{"formula": "La12Ni6In", "sg": "Im-3", "xc": "r²SCAN", "computed band gap Eg [eV]": 0.0}
{"formula": "CoMoTa2", "sg": "Fm-3m", "xc": "r²SCAN", "plasma frequency [eV]": 4.79, "root mean square (RMS) electron velocity on the Fermi surface [×10⁵ m/s]": 4.79, "interconnect figure of merit ρλ [×10⁻¹⁶ Ω m²]": 10.9, "spin polarization P of the electric current [%]": 40}
{"formula": "VAlO4", "sg": "Cmcm", "xc": "r²SCAN", "lowest optical phonon frequency at Γ (imaginary shown as negative) [cm-1]": 189.7, "direction-averaged lattice contribution to the thermal conductivity at 300 K [W/m·K]": 22.56, "κl,avg (300 K, no isotope scattering) [W/m·K]": 22.60}
{"formula": "SnIrO4", "sg": "Cmmm", "xc": "r²SCAN", "G-modulus [GPa]": 90.7, "Young's modulus [GPa]": 241, "Poisson ratio (ν)": 0.33, "D_calc [g/cc]": 9.04, "bulk modulus −V(∂P/∂V) [GPa]": 230, "universal anisotropy index A^U": 2.9}
{"formula": "Ag3SbBr2F6", "sg": "C2/m", "xc": "r²SCAN", "4p-projected electron count per Br site in the occupied bands": 5.5, "occupied Br 4p band centre relative to the VBM [eV]": -2.51, "2p-projected electron count per F site in the occupied bands": 5.6, "occupied F 2p band centre relative to the VBM [eV]": -5.01}
{"formula": "Bi2YbO4Br", "sg": "P4/mmm", "xc": "r²SCAN and PBEsol+U", "frequency of the strongest IR mode [cm-1]": 277, "highest infrared intensity among the vibrational modes [km/mol]": 4055, "total integrated IR intensity [km/mol]": 6495, "largest ωLO among the polar modes [cm-1]": 529}
{"formula": "Ga3Co6Fe", "sg": "P21/m", "case": "under uniaxial strain of +3% in the [100] direction, other dimensions fixed", "xc": "HSE", "D(E) averaged from about 0.4 eV below to about 0.4 eV above EF [states/eV per atom]": 0.300, "near-EF spin polarization [%]": -20.55, "largest local spin magnetic moment μ_spin [Bohr magnetons]": 3.276}
{"formula": "GaMgCa2N", "sg": "P4/mmm", "xc": "r²SCAN", "magnitude of CQ(Mg) [MHz]": 24.8, "highest Mg NQR frequency [MHz]": 7.45, "N-site Vzz [×10²¹ V/m²]": 2.50, "ηQ(N)": 0.00, "magnitude of CQ(N) [MHz]": 1.23}
{"formula": "Zr2As2TeSe", "sg": "Imm2", "xc": "r²SCAN", "partial DOS of Zr 4d states at EF per eV and Zr atom": 0.092, "partial DOS of As 4s states at EF per eV and As atom": 0.001, "partial DOS of As 4p states at EF per eV and As atom": 0.056, "partial DOS of Te 5s states at EF per eV and Te atom": 0.001, "partial DOS of Te 5p states at EF per eV and Te atom": 0.056, "partial DOS of Se 4p states at EF per eV and Se atom": 0.048}
{"formula": "Sn2P2Se6", "sg": "P21/c", "xc": "HSE06 + SOC", "intrinsic Seebeck coefficient at 900 K [uV/K]": -480}
{"formula": "NpH2", "sg": "Fm-3m", "case": "(110) surface plane, terminated by a half-occupied layer of NpH2, with NpH2 beneath", "xc": "r²SCAN", "direction-averaged surface stress (tensile positive) [N/m]": -0.1}
{"formula": "Zn4P6N12S", "sg": "I-43m", "case": "antisite N on the S sublattice (N_{S}), μi fixed by the host's decomposition phases", "xc": "r²SCAN with HSE06 band edges", "formation energy at the VBM for charge state 0 [eV]": 3.60, "formation energy at the VBM for charge state -1 [eV]": 4.95}
{"formula": "C16H14N4O6", "sg": "C2/c", "xc": "r²SCAN+rVV10", "electron effective mass me* at 12° to [10−1] [m0]": 2.4, "me*[010] [m0]": 5.4, "electron effective mass me* at 16° to [101] [m0]": 6.6}
{"formula": "SrNi2FeP3O12", "sg": "Imma", "case": "(010) surface plane, terminated by a half-occupied layer of O, with a half-occupied layer of SrPO2, a half-occupied layer of O and NiO2 beneath, from the bulk band edges", "xc": "r²SCAN+U", "valence band maximum below the vacuum level [eV]": 7.6}
{"formula": "Au4Cu5Rh", "sg": "P4/mmm", "xc": "r²SCAN", "remark": "metallic, and in good metals electrons carry most of the heat", "B/G ratio": 4.37, "longitudinal wave speed cL [km s⁻¹]": 3.92, "transverse speed of sound [km s⁻¹]": 1.64, "average speed of sound [km s⁻¹]": 1.86, "Debye temperature (ΘD) [K]": 228, "κph,min [W/m·K]": 0.68}
{"formula": "AuSc2As", "sg": "Cmcm", "xc": "r²SCAN", "absorption cross section per unit volume of a small sphere in water from 400 to 700 nm [μm²/μm³]": 15, "absorption cross section per unit volume of a small sphere in water from 700 to 1350 nm [μm²/μm³]": 7.0}
{"formula": "LaAlGeO5", "sg": "C2/c", "case": "neutral La vacancy, 32-atom cell, from the pure elements", "xc": "DFT-LDA", "remark": "doubtful: it includes the strain energy of another functional's geometry", "formation enthalpy [eV]": 14.0}
{"formula": "L12 Pd3Y", "sg": "Pm-3m", "expt.": "volume 16.74 Å³/atom (diffraction)", "xc": "PET-OMAD-S (machine-learned potential)", "V/N [Å^3/atom]": 17}
{"formula": "Mg5Si3", "sg": "P4/ncc", "xc": "HSE", "computed band gap Eg [eV]": 0.0}
{"formula": "Cr5O12", "sg": "R-3c", "xc": "r²SCAN+U", "highest magnetic moment on any atom [Bohr magnetons]": 2.26, "magnetization [T]": 0.00, "E(lowest non-FM order) − E(FM) [meV per magnetic atom]": -23}
{"formula": "MgGeO3 ilmenite", "xc": "a hybrid's calculation of manganese's light (HSE06 ΔSCF on r²SCAN+U's structure, scaled to measurement)", "Mn²⁺ photoluminescence (PL) energy [eV]": 1.802}
{"formula": "CoHfP", "sg": "Pnma", "xc": "r²SCAN + SOC", "remark": "The undoped crystal's own electrons and holes change the coefficient by 10 μV/K or more up to 10²¹ per cm³ at 300 K, up to 10²¹ at 600 K and up to 10²¹ at 900 K, and the second set's often at heavier doping and lower temperature too. Those values, of which some even have their sign reversed, hang on the overlap, and on giving electrons and holes the same relaxation time. r2SCAN can close a real gap. HSE06 gives these bands no gap", "intrinsic carrier conc. (T = 300 K) [per cm³]": 1.3e+20, "intrinsic carrier conc. (T = 600 K) [per cm³]": 3.1e+20, "intrinsic carrier conc. (T = 900 K) [per cm³]": 6e+20}
{"formula": "Sr4BaN2O2", "sg": "C2/m", "xc": "r²SCAN+D3(BJ)", "remark": "without LO-TO splitting", "top zone-centre optical mode [cm-1]": 452}
{"formula": "Al5Cu4Co", "sg": "C2/m", "case": "(010) surface plane, 4.0 Å slab", "xc": "r²SCAN", "D(E) averaged from about 0.2 eV below to about 0.2 eV above EF [states/eV per atom]": 0.357, "near-EF spin polarization [%]": 22.38, "largest local spin magnetic moment μ_spin [Bohr magnetons]": 1.373}
{"formula": "Ta8Mo", "sg": "I4/mmm", "xc": "r²SCAN", "C33 [GPa]": 314.4, "C44 [GPa]": 66.80, "Hill-averaged Poisson ratio": 0.348, "longitudinal wave velocity of the polycrystalline aggregate [km s⁻¹]": 4.346, "shear sound speed (polycrystalline) [km s⁻¹]": 2.100, "Debye temperature derived from elastic moduli [K]": 269.5}
{"formula": "eta-carbide-type Pd2Zr4O", "case": "neutral Zr vacancy (V_{Zr}), 48f (0.44, 0.12, 0.12), under zirconium-rich growth conditions", "xc": "r²SCAN", "formation enthalpy [eV]": 1.9}
{"formula": "monoclinic HfO2", "sg": "P21/c", "case": "Sn substitutional on Hf adjacent to a Ca substitutional on Hf (Sn_{Hf}–Ca_{Hf})", "xc": "HSE", "remark": "the host may rearrange around Ca_Hf–Sn_Hf(0)", "metastable ε(0/−) − Ev [eV]": 1.55, "metastable Ec − ε(0/−) [eV]": 4.14}
{"formula": "NpSrRb2Te4", "sg": "P2/m", "xc": "HSE", "computed band gap Eg [eV]": 1.1}
{"formula": "C8H6CdClN3O3S", "sg": "P21", "xc": "r²SCAN+rVV10", "bulk modulus B0 [GPa]": 27}
{"formula": "Ba3Te4O11", "sg": "P-1", "xc": "r²SCAN+rVV10", "self-trapped hole (STH) level above Ev [eV]": 2.13, "EST (hole) [eV]": 0.743}
{"formula": "TiRb3Se3", "sg": "C2/m", "xc": "r²SCAN+rVV10", "E_above_hull [meV/atom]": 9, "atomization energy per atom [eV per atom]": 3.63, "D_calc [g/cc]": 3.75}
{"formula": "BiSb3Te6", "sg": "R-3m", "case": "antisite Te on the Bi sublattice (Te_{Bi})", "xc": "HSE", "ε(+/0) − Ev [eV]": 0.41, "Ec − ε(+/0) [eV]": 0.12}